Simulation summary

vdW-DF-cx run on Ca2NH in P-3m1 finished: mean atomic volume = 16 Å³ per atom; vs experimental value: Ca2NH (Fd-3m): volume 16.28 Å³/atom (293 K, diffraction)
HSE06 run on KBS2 in R-3c finished: theoretical E_g = 3.8 eV
HSE06 run on LiO2 in Pbca finished: ε_∞ = 2.50, refractive index = 1.58, birefringence Δn = 0.135, reflectance in the transparent region below the gap = 0.051, electronic dipole polarizability = 2.28 Å³ per formula unit
r²SCAN run on Sn3ZnAg4Sr2 in P-4m2 finished: Ag 4d electron count per atom (filled states) = 9.8, occupied Ag 4d band center relative to the Fermi level = -5.14 eV, Zn 3d electron count per atom (filled states) = 10, occupied Zn 3d band center relative to the Fermi level = -7.46 eV, Sn 5s electron count per atom (filled states) = 1.7, occupied Sn 5s band center relative to the Fermi level = -7.43 eV
r²SCAN run on In2CuPS2 in I-4m2 finished: in-plane (ab) electron effective mass = 0.095 m_0, electron m* (∥ c) = 0.070 m_0
r²SCAN run on Y2RhAl in P21/m finished: Y 4d partial density of states at the Fermi level per eV per Y atom = 0.88, Rh 4d partial density of states at the Fermi level per eV per Rh atom = 0.30, Al 3p partial density of states at the Fermi level per eV per Al atom = 0.73
PBEsol run on LuFCl2 in C2/c, at 4 GPa finished: mean atomic volume = 18 Å³ per atom
r²SCAN run on Ag2Na3HP4O14 in P-1 finished: effective hole mass m_h parallel to [110] = 8.7 m_0
r²SCAN run on YbCmO4 in R-3m finished: ratio of absorption cross-section to particle volume for a small sphere suspended in water at wavelengths of 400 to 700 nm = 20 μm²/μm³, ratio of absorption cross-section to particle volume for a small sphere suspended in water at wavelengths of 700 to 1350 nm = 17 μm²/μm³
r²SCAN run on SnS3 in P4/mmm (remark: doubtful) finished: electronic density of states near the Fermi level (within about 0.2 eV) = 0.592 states/eV per atom, mean magnitude of the group velocity on the Fermi surface = 7.977 10⁵ m/s
r2SCAN+rVV10 with HSE06 band edges run on LaSbS2Br2 in P21/c, S vacancy, site 4e at 0.16 0.07 0.81 (remark: further charges may be stable) finished: spectral width of the emission at T = 300 K (e⁻ capture, initial q = +1) = 0.47 eV
r²SCAN run on PtIr2Sc3 in P4/mmm finished: single-crystal elastic constant C11 = 256 GPa, single-crystal elastic constant C12 = 105 GPa, single-crystal elastic constant C13 = 143 GPa, single-crystal elastic constant C33 = 231 GPa, single-crystal elastic constant C44 = 76.4 GPa, single-crystal elastic constant C66 = 70.0 GPa
r²SCAN run on AgPt6Rh in P4/mmm finished: rigidity modulus = 78.5 GPa, modulus of elasticity = 212 GPa, Poisson's ratio = 0.35, mass density = 18.7 g/cm³, bulk modulus = 237 GPa, universal anisotropy = 0.37
r²SCAN run on Pt3Pa in P6_3/mmc finished: interband imaginary permittivity ε″ at 3 eV = 17, interband imaginary permittivity ε″ at 5 eV = 17
r2SCAN+rVV10 run on LiKTe in P4/nmm finished: average frequency weighted by the K partial VDOS = 108 cm⁻¹, average frequency weighted by the Li partial VDOS = 284 cm⁻¹, average frequency weighted by the Te partial VDOS = 80 cm⁻¹
r²SCAN run on Zn7Rh4Mg in P-1 finished: mean Bader charge on magnesium atoms = 1.57 e, mean Bader charge on rhodium atoms = -0.75 e, mean Bader charge on zinc atoms = 0.20 e
HSE06 run on Hg2Cd2Te3S in P1 finished: E_f = -0.4 eV/atom
r2SCAN+rVV10 run on ZrOS (110)/CuInSe2 (110) finished: interfacial work of separation = 1.10 J m⁻², minimum interfacial distance = 2.26 angstrom, interface dipole = -0.216 eV
r2SCAN+rVV10 with HSE06 band edges run on AlGa3N4 (010) [wurtzite (11-20)]/trigonal GeO2 (10-10) junction finished: VBO (AlGa3N4 relative to GeO2) = 1.19 eV, CBO (AlGa3N4 relative to GeO2) = -0.51 eV
PBEsol run on YCd2BiO6 in R3 (remark: doubtful) finished: static dielectric constant ε_0 = 17
PBEsol run on Zn7PbO8 in P3m1, +1.5% isotropic strain within the (0001) plane finished: m_e* = 0.59 m_0
r²SCAN run on Ni5Pt7 in P-1 finished: density of states at the Fermi level with spin-orbit coupling = 1.00 per eV per atom, E_coh (SOC) = 4.98 eV/atom
r²SCAN run on MoBAs in Cmmm finished: mean atomic volume = 14 Å³ per atom
r2SCAN+rVV10 run on AuTlCl3 in C2/m finished: zz component of the Tl electric-field-gradient tensor in its principal axis system = -3.50 ×10²¹ V/m²